Simulation summary

1. AlSc4N2S (P-6m2): DFT (r2SCAN) bulk modulus K 127 GPa
2. B8 AlAs, ε_biax = -2.4% in the (0001) plane: SCAN atomic volume 17.5 Å^3/atom; vs experiment: unstrained AlAs (F-43m): volume = 22.67 Å³/atom (diffraction)
3. Be10O7N2 (P3m1): DD-RSH-CAM calculated DD-RSH-CAM minimum direct gap minus fundamental gap 1.63 eV
4. Ba-Pd-In-Ga compound BaPdInGa (R3m): DFT (r2SCAN) daylight transmission at 10 nm thickness 54 %, spectral width of the hyperbolic regime 0.00 eV, absorptive part ε2 of the interband dielectric function averaged from 800 to 2500 nm 24